Computed values

We ran r²SCAN+rVV10 on RhPtAu2Bi6 (space group P2_1/c) and found that its electronic density of states N(EF) with SO coupling is 0.46 per eV per atom.

We ran r²SCAN+U on Rb2LiFeCl6 (space group Fm-3m) and found that its energy above the convex hull is 0.0 meV/atom and its calculated density is 3.01 g/cm^3.

We ran r²SCAN + spin-orbit coupling on n-type carriers in Mg2NF (space group I4_1/amd) and found that its absolute Seebeck coefficient S(T = 300 K) at doping level N = 1e+18 cm⁻³ is -343 uV/K, its absolute Seebeck coefficient S(T = 300 K) at doping level N = 1e+19 cm⁻³ is -160 uV/K and its absolute Seebeck coefficient S(T = 300 K) at doping level N = 1e+20 cm⁻³ is -45 uV/K.

We ran DFT-HSE06 on ordered Zn0.5Cd0.5S (space group P4/mmm) and found that its maximum phonon frequency at Γ (simulation cell) is 286.7 cm-1.

When CaMnInBr5 (space group C2/c) is calculated with r²SCAN+U+rVV10, the energy above the convex hull is 63 meV/atom and the calculated density is 3.77 g/cm^3.

When Ag2CdSiSe4 (space group Pmn2_1) is calculated with MACE-MPA-0+D3(BJ) (machine-learned potential) (remark: without LO-TO splitting), the highest Γ-point phonon frequency is 404 cm-1.

We ran DFT-r2SCAN on LaPd4Ag2 (space group I4/mmm) and found that its modulus of rigidity is 31.0 GPa, its Young modulus is 85.8 GPa, its Poisson's ratio (μ) is 0.38, its calculated density is 10.2 g/cm^3, its hydrostatic bulk modulus is 122 GPa and its universal elastic anisotropy (AU) is 0.78.

We ran r²SCAN+rVV10 on RbThS2F (space group P21/m) and found that its Th NQCC (absolute value) is 1458 MHz, its highest ν_NQR(Th) is 428 MHz, its F-site Vzz is 1.05 ×10²¹ V/m² and its EFG asymmetry (F) is 0.61.

When CaY2Zn6 (space group P6/mmm) is calculated with DFT-r2SCAN, the modulus of rigidity is 38.1 GPa, the Young modulus is 95.3 GPa, the Poisson's ratio (μ) is 0.25, the calculated density is 5.56 g/cm^3, the hydrostatic bulk modulus is 61.3 GPa and the universal elastic anisotropy (AU) is 0.49.

We ran DFT-r2SCAN on CaCu4As2 (space group R-3m) and found that its lowest ω_opt(Γ) (< 0 if imaginary) is 67.94 cm-1.

When La3AgN3 (space group P4/mmm) is calculated with MACE-MPA-0 (machine-learned potential), the formation energy from the elements is -1.1 eV atom⁻¹.

We ran HSE12 on a free-standing 2D crystal of PbClI (space group P3m1) (4-layer slab) (remark: doubtful) and found that its surface ionisation energy is 7.0 eV.

We ran DFT-PBEsol on ReFe2In (space group Fm-3m) and found that its average volume per atom is 13 Å^3/atom.

When Pb4GeS4Se (space group R3m) is calculated with DFT-PBEsol, the formation energy from the elements is -0.5 eV atom⁻¹.

We ran DFT-r2SCAN on Sr2Ag6GaAl (space group C2/m) and found that its ⟨q_Bader⟩(Sr) is 1.44 e, its ⟨q_Bader⟩(Ag) is -0.66 e, its ⟨q_Bader⟩(Ga) is -0.05 e and its ⟨q_Bader⟩(Al) is 1.12 e.

When ZnIn2SeS3 (space group P1) is calculated with r²SCAN+rVV10 and r²SCAN, the electron Fröhlich parameter αe is 0.560, the polaron binding energy for electrons is 19 meV, the polaron mass for electrons is 0.21 m_e, the hole polaron coupling constant (Froehlich alpha) is 1.07, the hole polaron binding energy is 35 meV and the effective LO phonon energy ħω_LO is 33 meV.

When a Mo-on-Ti substitution (MoTi) in Ti3Ir2In3 (space group P-62m) (1 of 9 replaced) is calculated with DFT-PBEsol, the energy of substitution is 1.6 eV.

We ran PET-OMAD-S (machine-learned potential) on Zr4Pd4In2BiSb (space group I-4) and found that its average volume per atom is 21 Å^3/atom.

When Im-3m Cr (100)/P6_3mc CdBr2 (0001) [4H polytype] is calculated with r²SCAN+rVV10, the d_min (film–substrate) is 2.63 Å and the dipole-induced potential shift at the interface is -0.43 eV.

We ran mBEEF on Ca2CuO3 (space group Immm) and found that its theoretical energy band gap is 0.0 eV. Measurements on it find a band gap of 1.7 eV (electron spectroscopy).

When Cu2HgSnTe2Se2 (space group C2) is calculated with r²SCAN+rVV10, the elastic stiffness C44 is 28.4 GPa, the elastic stiffness C55 is 18.4 GPa, the elastic stiffness C66 is 29.2 GPa, the elastic stiffness C15 is -8.5 GPa, the elastic stiffness C25 is 0.5 GPa and the elastic stiffness C35 is 7.4 GPa.

When CuAuTe2 (space group C2/m) is calculated with r²SCAN+rVV10, the orbital-resolved DOS at EF for Cu 3d (eV⁻¹ per Cu atom) is 0.12, the orbital-resolved DOS at EF for Au 5d (eV⁻¹ per Au atom) is 0.091, the orbital-resolved DOS at EF for Te 5s (eV⁻¹ per Te atom) is 0.012 and the orbital-resolved DOS at EF for Te 5p (eV⁻¹ per Te atom) is 0.39.

When SrB2S4 (space group Cccm) is calculated with DFT-r2SCAN, the elastic stiffness C44 is 22.4 GPa, the elastic stiffness C55 is 20.3 GPa and the elastic stiffness C66 is 29.1 GPa.

When a (111) slab of TiMnFe4 (space group F-43m) is calculated with DFT-r2SCAN, the γ_surf is 2.3 J m-2.

We ran DFT-HSE06 on V5C4N (space group R-3m) and found that its mean density of states in a window of roughly ±0.2 eV centred on EF is 0.478 states/eV per atom.

We ran r²SCAN+rVV10 on Fr2TlInBr6 (space group Fm-3m) and found that its Fr-site Vzz is 0.00 ×10²¹ V/m², its Tl-site Vzz is 0.00 ×10²¹ V/m², its In-site Vzz is 0.00 ×10²¹ V/m², its Br-site Vzz is 26.4 ×10²¹ V/m², its EFG asymmetry (Br) is 0.00 and its Br NQCC (absolute value) is 197 MHz.

When La3GdHf4O14 (space group R-3m) is calculated with DFT-r2SCAN, the average volume per atom is 14 Å^3/atom.

When rutile ZnF2 (space group P42/mnm) is calculated with DFT-HSE06 (remark: of the electrons alone, at long wavelengths), the optical refractive index is 1.51 and the birefringence magnitude is 0.0316. In experiments on it, the refractive index is 1.497 (rutile, single crystal).

When HoGa6 (space group P4/nbm) is calculated with DFT-r2SCAN, the real part of the dielectric function at 633 nm is -1.4 and the dielectric loss factor ε″ at 633 nm wavelength is 38.

When LaNbGa (space group P4/nmm) is calculated with DFT-r2SCAN, the orbital-resolved DOS at EF for La 5d (eV⁻¹ per La atom) is 0.52, the orbital-resolved DOS at EF for La 4f (eV⁻¹ per La atom) is 0.047, the orbital-resolved DOS at EF for Nb 4d (eV⁻¹ per Nb atom) is 0.67, the orbital-resolved DOS at EF for Ga 4s (eV⁻¹ per Ga atom) is 0.017 and the orbital-resolved DOS at EF for Ga 4p (eV⁻¹ per Ga atom) is 0.31.

We ran mBEEF on Ti4MoWC4 (space group Pm) ((001) in-plane biaxial strain of +0.75%) and found that its mean density of states in a window of roughly ±0.2 eV centred on EF is 0.305 states/eV per atom.

We ran r²SCAN+rVV10 on the (201) surface of Bi4InS7 (space group Cm) and found that its γ_surf is 0.2 J m-2.